Simulation summary

Crystal  Space group  Case  Theory  Bulk modulus B [GPa]  experiment
TiV2O5  Cmcm  -  PET-OMat-S (machine-learned potential)  173  -
HfO2 (hafnium(IV) oxide)  Pbcn  -  r2SCAN  191  HfO2 (PbCl2 type, Pnma): bulk modulus 340 GPa
TaMnGe  P-62m  -  r2SCAN  161  -
Ti2Hf2C3O  R-3m  at 15 GPa  r2SCAN  295  -
HfY2As3  P-3m1  -  r2SCAN  98  -
In5RbS8  C2/m  -  r2SCAN  44  -
cubic TiS2  Fd-3m  -  PET-OMAD-S (machine-learned potential)  49  TiS2 (P-3m1): bulk modulus 45.9 GPa (by x-ray diffraction under pressure)
CoLaC  P21/c  -  r2SCAN  121  -
TiV2Ru  Immm  -  r2SCAN  210  -
MnNiZnCd5  Amm2  -  PET-OMat-S (machine-learned potential)  81  -
AuGe4P2  C2/m  -  SevenNet-0 (machine-learned potential)  61  -
GaAlSr2Ba4O2  I4/mmm  -  r2SCAN  37  -